Calculated properties

With r2SCAN + spin-orbit coupling, we obtain for Ac2CdCl8 in C2/m a r2SCAN gap with the coupling of 4.31 eV.
With r2SCAN + spin-orbit coupling, we obtain for C16H14BaO8 in C2/c a r2SCAN gap with the coupling of 3.21 eV.
With r2SCAN + spin-orbit coupling, we obtain for Ba2LaAlS5 in Cmc21 a r2SCAN gap with the coupling of 2.45 eV.
With r2SCAN + spin-orbit coupling, we obtain for Rb(N2)(N3) in Pmmn a r2SCAN gap with the coupling of 3.31 eV.
Calculations on C19H17N in P21 with r2SCAN + spin-orbit coupling yield a r2SCAN gap with the coupling of 2.93 eV.
With r2SCAN + spin-orbit coupling, we obtain for Tl2AgAsCl6 in I4/m a r2SCAN gap with the coupling of 1.71 eV.
With r2SCAN + spin-orbit coupling, we obtain for C16H11NO2 in P-1 a r2SCAN gap with the coupling of 2.49 eV.
Calculations on Bi3AuO6 in Cmc21 with r2SCAN + spin-orbit coupling yield a r2SCAN gap with the coupling of 1.83 eV.
Calculations on C12H10ClFN2O2 in P-1 with r2SCAN + spin-orbit coupling yield a r2SCAN gap with the coupling of 3.04 eV.
Calculations on Na2HPO4·H2O in P-1 with r2SCAN + spin-orbit coupling yield a r2SCAN gap with the coupling of 5.70 eV.
With r2SCAN + spin-orbit coupling, we obtain for AgScSnTe3 in P21/m a r2SCAN gap with the coupling of 0.57 eV.
With r2SCAN + spin-orbit coupling, we obtain for HgScBr3 in R-3 a r2SCAN gap with the coupling of 1.44 eV.
Calculations on RhSbS in P213 with r2SCAN + spin-orbit coupling yield a r2SCAN gap with the coupling of 1.04 eV.
With r2SCAN + spin-orbit coupling, we obtain for NaLiTeSe3 in P21/m a r2SCAN gap with the coupling of 0.79 eV.
Calculations on C6H13O3P in P21/m with r2SCAN + spin-orbit coupling yield a r2SCAN gap with the coupling of 6.40 eV.
With r2SCAN + spin-orbit coupling, we obtain for zinc fluorosilicate (ZnSiF6) in P-31c a r2SCAN gap with the coupling of 6.75 eV.
With r2SCAN + spin-orbit coupling, we obtain for K2Ni3Se4 in Fmmm a r2SCAN gap with the coupling of 0.57 eV.
With r2SCAN + spin-orbit coupling, we obtain for Ag2PdBr8 in C2/m a r2SCAN gap with the coupling of 0.51 eV.
Experiment gives Y3GaO6 (Cmc21) a band gap of 5.49 eV (powder, UV-visible absorption). Calculations on Y3GaO6 in Cmc21 with r2SCAN + spin-orbit coupling yield a r2SCAN gap with the coupling of 4.42 eV.
With r2SCAN + spin-orbit coupling, we obtain for Ca2BeGe2O7 in P-421m a r2SCAN gap with the coupling of 4.49 eV.
With r2SCAN + spin-orbit coupling, we obtain for C13H15BrO3 in P21 a r2SCAN gap with the coupling of 3.54 eV.
Calculations on SrTeSe2 in P1 with r2SCAN + spin-orbit coupling yield a r2SCAN gap with the coupling of 0.46 eV.
Calculations on Pb3Zr2TiO9 in P3m1 with r2SCAN + spin-orbit coupling yield a r2SCAN gap with the coupling of 3.10 eV.
With r2SCAN + spin-orbit coupling, we obtain for Zn4B6O12Te in I-43m a r2SCAN gap with the coupling of 5.00 eV.
Calculations on C15H10F6S2 in P-1 with r2SCAN + spin-orbit coupling yield a r2SCAN gap with the coupling of 2.93 eV.
As measured, CdSe0.8Te0.2 (alloy, P63mc) has a band gap of 1.56 eV (film, optical absorption). With r2SCAN + spin-orbit coupling, we obtain for Cd5TeSe4 in P3m1 a r2SCAN gap with the coupling of 0.22 eV.
Calculations on La3Ga2AlO9 in P-3m1 with r2SCAN + spin-orbit coupling yield a r2SCAN gap with the coupling of 3.92 eV.
Calculations on BaCaBr4 in P2/c with r2SCAN + spin-orbit coupling yield a r2SCAN gap with the coupling of 5.11 eV.
Calculations on Zr2ON2 in P1 with r2SCAN + spin-orbit coupling yield a r2SCAN gap with the coupling of 2.08 eV.
With r2SCAN + spin-orbit coupling, we obtain for Si2HI in P21 a r2SCAN gap with the coupling of 1.32 eV.
Calculations on In3GaSb4 in I-42m with r2SCAN + spin-orbit coupling yield a r2SCAN gap with the coupling of 0.00 eV.
With r2SCAN + spin-orbit coupling, we obtain for RbAuH3 in I4/mmm a r2SCAN gap with the coupling of 2.59 eV.